Simulation summary

Calculations on lanthanum oxyiodide in P4/nmm with r2SCAN+rVV10 yield an elastic shear modulus of 23.3 GPa, a Young's modulus of 56.5 GPa, a ν of 0.21, a D_calc of 5.94 g/cc, a bulk modulus B of 23.9 GPa and an A^U of 2.8.

With r2SCAN, we obtain for Ca6Ag16P in Im-3m an ε″ (interband, 3 eV) of 4.2 and an ε″ (interband, 5 eV) of 3.7.

With LAK, we obtain for rock-salt scandium monoselenide in Fm-3m (-2% biaxial strain in the (001) plane) a mean atomic volume of 20.4 Å^3/atom. In the lab, unstrained ScSe (Fm-3m) shows a volume of 20.09 Å³/atom (diffraction).

With r2SCAN shifted to the HSE06 gap, we obtain for Mg2TiO4 in C2 an optical absorption edge at 1 μm⁻¹ (direct transitions only) of 5.11 eV, a theoretical absorption threshold measured from the band-gap energy of 0.03 eV, an optical absorption edge at 10 μm⁻¹ (direct transitions only) of 5.42 eV, a direct absorption coefficient at 589 nm of 0.00 per μm and an ideal solar cell efficiency for a 0.5 μm thick absorber with direct absorption only of 0.0 %.

Calculations on Hf3Ru4Ga in Pmmm with r2SCAN yield a Hf 5d PDOS at EF (states/eV/Hf atom) of 0.22, a Ru 4d PDOS at EF (states/eV/Ru atom) of 0.25, a Ga 4s PDOS at EF (states/eV/Ga atom) of 0.026 and a Ga 4p PDOS at EF (states/eV/Ga atom) of 0.21.

With r2SCAN, we obtain for La2HfO5 in Pnma (at 600 K) a percentage ratio of third-order to harmonic forces under classical thermal sampling of 20, a percentage of the inverse lifetime of heat-carrying phonons due to four-phonon collisions of 8 and a 100 × κC/(κP + κC) of 20.

With r2SCAN+U, we obtain for Ca8ZnCo3Si8O28 in P-4 an energy above the ground-state hull of 13 meV per atom and a D_calc of 3.35 g/cc.

With r2SCAN, we obtain for Sc(TeO3)F in Pnna a VB1–VB2 splitting of 0.00 eV.

With BLYP, we obtain for Co6ZrSi4 in P-6m2 a N(E) within ~0.4 eV of EF of 0.646 states/eV per atom.

With r2SCAN, we obtain for TaIrPd in Cmcm an ε″ (interband, 3 eV) of 23 and an ε″ (interband, 5 eV) of 15.

Calculations on the (2 0 1) face of AgHgVO4 in Pnma with r2SCAN yield a surface ionisation energy of 6.22 eV.

With r2SCAN, we obtain for MgRh2CuB in P4/mmm a Vzz(Mg) of -0.88 ×10²¹ V/m², a Mg quadrupolar asymmetry parameter ηQ of 0.00, a magnitude of CQ(Mg) of 4.22 MHz, a highest NQR transition frequency for Mg of 1.27 MHz, a Vzz(Rh) of 7.35 ×10²¹ V/m² and a Rh quadrupolar asymmetry parameter ηQ of 0.21.

Calculations on Ag2BeSiS4 in I-4 (face: (0 0 1)) with r2SCAN yield an average surface energy γ_avg of the Wulff particle of 0.50 J m⁻², a largest {hkl} Wulff area fraction of 64 %, a flatness of the equilibrium crystal shape of 1, an elongation of the equilibrium morphology of 1.1, a Wulff shape sphericity Ψ of 0.93 and an energy of formation for a particle 5 nanometres in size of -0.584 eV per atom.

With r2SCAN + SOC, we obtain for CaIn2F8 in C2/m a r2SCAN-calculated gap including spin-orbit effects of 4.59 eV.

Calculations on CsLiMgPo2 in I-4m2 with r2SCAN shifted to the HSE06 gap + SOC yield a theoretical absorption threshold measured from the band-gap energy of 0.07 eV, an optical absorption edge at 10 μm⁻¹ (direct transitions only) of 2.89 eV, a direct absorption coefficient at 589 nm of 3.4 per μm and an ideal solar cell efficiency for a 0.5 μm thick absorber with direct absorption only of 27.2 %.

Calculations on FeCoSi in P3m1 (+1% biaxial strain in the (11-20) plane) with PBEsol yield a unit-cell edge length a of 3.923 angstrom, a lattice constant c of 4.861 angstrom, a D_calc of 7.390 g/cc, a mean distance to the closest neighbouring atom of 2.361 angstrom, a minimum first-shell distance around Co of 2.338 angstrom and a maximum first-shell Co–neighbour separation r_max of 2.881 angstrom.

Calculations on MgHgCdS3 in Imm2 with r2SCAN+D3(BJ)-ATM yield a minimum optical phonon frequency ω_min at the Γ point (imaginary modes negative) of 31.27 cm^-1, a direction-averaged optical dielectric constant of 5.602 and a n_avg (long-wavelength limit, mean over directions) of 2.367.

Calculations on Mg2Ti5C3 in R-3m with r2SCAN yield a minimum titanium–carbon bond distance d_min of 2.07 angstrom and a NN Mg–Mg separation of 3.09 angstrom.

Calculations on LaYPt4Sn2 in P-6m2 with r2SCAN yield a width of the hyperbolic region of 0.00 eV and an average interband ε₂ between 800 and 2500 nm of 30.

Calculations on RbHoMgBr6 in P-31c with r2SCAN+rVV10 yield a conduction-band effective mass parallel to the ab plane of 1.6 mₑ and an effective electron mass in the c direction of 11 mₑ.

With r2SCAN, we obtain for zinc-blende gallium arsenide in F-43m (at 300 K) a median heat-carrier MFP of 180 nm, a median speed of heat-carrying phonons of 2.7 km s⁻¹ and a median heat-carrier lifetime of 66 ps.

With r2SCAN, we obtain for GaBN2 in P-4m2 (+1% uniaxial strain along [110]) an E_strain of 0.799 meV per atom and a uniaxial normal stress (compression negative) of 3.321 GPa.

Calculations on Fm-3m Al(111) on P2/c InTaO4(110) with r2SCAN+rVV10 (remark: this method failed a lab check: work of separation) yield a work of separation per unit area of 1.42 J m⁻².

With r2SCAN, we obtain for Sr3Al2N4 in Pnna (at 300 K) a median vg (heat carriers, lowest-κ direction) of 2.3 km s⁻¹ and a κ-weighted median phonon lifetime for transport along the least conductive direction of 9.8 ps.